Computed values

C2H8NBr [P21/m, monoclinic] / r2SCAN+rVV10 / theoretical least direct gap: 5.48 eV
bismuth oxyselenide [C2/c, monoclinic], Bi-site Pb, in the growth that favours it most / r2SCAN+rVV10 with HSE06 band edges / formation energy with Fermi level in mid gap: 0.61 eV
CeGe2Ru2 [I4/mmm, tetragonal] / DFT (r2SCAN) / density: 8.87 g/cm³
ordered Ga0.5Al0.5Sb [P-4m2, tetragonal] / DFT (r2SCAN) / refractive indices for light polarised (across c): 3.518 / refractive indices for light polarised (along c): 3.515
Ti3WAl2 [P4/mmm], neutral W vacancy, 24-atom cell / DFT (r2SCAN) / density of states within about 0.4 eV of the Fermi level: 0.756 states/eV per atom
BiInS2 [P3m1] / hybrid DFT (HSE06) / theoretical band gap with spin-orbit coupling: 0.00 eV
Fe2HfP2 [I4/mmm, tetragonal] / DFT (r2SCAN) / nearest neighbours (Fe–P): 2.17 Å / nearest neighbours (Hf–P): 2.85 Å
amorphous Si0.83B0.17OxNy (N/(N+O) = 0.26) / r2SCAN+rVV10 (remark: a learned potential made the glass) / harmonic heat capacity (500 K): 0.998 J/(g K) / harmonic heat capacity (600 K): 1.07 J/(g K)
AgO2Sr [C2/m, monoclinic] / hybrid DFT (HSE06) / theoretical least direct gap: 1.65 eV / theoretical band gap with spin-orbit coupling: 1.56 eV
Na3Ni2O6Pt [C2/m, monoclinic] / r2SCAN+U / states at the Fermi level per eV per atom of its element (Ni 3d): 0.47 / states at the Fermi level per eV per atom of its element (Pt 5d): 1.35 / states at the Fermi level per eV per atom of its element (O 2p): 0.69
1T-platinum(IV) sulfide / r2SCAN and r2SCAN+rVV10 / electronic permittivity: 14.9 / ionic permittivity: 1.28 / refractive index: 3.86 / birefringence: 1.036 / reflectance below the gap: 0.346 / electronic polarisability: 11.0 Å³ per formula unit
CoFeGeSiY [P-4m2, tetragonal], 1 + 1 superlattice / PET-OMat-S (machine-learned potential) / bulk modulus: 135 GPa
CuP2Ti6 [P-62m, hexagonal] / PET-MAD-S 1.6 (machine-learned potential) / elastic constant C44: 94.31 GPa / Poisson's ratio (Hill average): 0.269 / longitudinal speed of sound in a polycrystal: 7.059 km/s / transverse speed of sound in a polycrystal: 3.967 km/s / elastic Debye temperature: 533.5 K
CrSi6Ta2 [C222, orthorhombic] / DFT (r2SCAN) / elastic constant (C44): 146 GPa / elastic constant (C55): 146 GPa / elastic constant (C66): 164 GPa
BeO [P42/mnm] / HISS / theoretical band gap: 10.3 eV; vs measured: BeO (P63mc): band gap = 10.5 eV (300 K, average over anisotropy)
Pd2In2Sn [Pmmn] / DFT (r2SCAN) / electrons per atom (filled shells, Pd 4d): 9.4 / band centre from the Fermi level (filled shells, Pd 4d): -3.50 eV / electrons per atom (filled shells, In 5s): 1.1 / band centre from the Fermi level (filled shells, In 5s): -5.95 eV / electrons per atom (filled shells, In 5p): 2.0 / band centre from the Fermi level (filled shells, In 5p): -3.52 eV
Ca3Pd4 [R-3, rhombohedral] / DFT (r2SCAN) / elastic constant (C15): 3.2 GPa
Hf2IrSi2 [Immm] / DFT (r2SCAN) / unscreened plasma energy of free electrons: 3.90 eV / least unscreened plasma energy over polarisations: 3.01 eV / lowest plasmon: 20.54 eV / sunlight absorbed by an opaque piece: 46 % / daylight through a 10 nm film: 29 % / width of hyperbolic range: 0.00 eV
titania-II [Pbcn, orthorhombic] / GW (G0W0@r2SCAN) / theoretical band gap: 4.2 eV; vs measured: TiO2 (Pbcn): band gap = 3.18 eV (powder, nanostructure, valence-loss EELS and UV-VIS diffuse reflectance)
GeMn2 [I4/mmm, tetragonal] / DFT (r2SCAN) / log moment slope with log volume: 0.89 / hydrostatic bulk modulus: 84.0 GPa
Al2Fe3Si4 [Cmcm, orthorhombic] / DFT (r2SCAN) / rms displacement along one axis at 298 K (Fe): 0.055 Å / rms displacement along one axis at 298 K (Al): 0.069 Å / rms displacement along one axis at 298 K (Si): 0.067 Å
Fe7Ir [Im-3m, cubic] / DFT (r2SCAN) / theoretical band gap: 0.0 eV
rhombohedral BaTiO3 [R3m], -2.4% uniaxial strain along [1-100] / ωB97X / theoretical smallest direct gap: 8.967 eV; vs measured: unstrained BaTiO3 (tetragonal, P4mm): smallest direct gap = 3.13 eV (single crystal, 298 K, from k^2 extrapolation, optical absorption edge)
LaUO2Cl2 [P4mm], at 300 K / r2SCAN+U / lattice thermal conductivity (a): 4.3 W/(m K) / lattice thermal conductivity (b): 4.3 W/(m K) / lattice thermal conductivity (c): 1.6 W/(m K)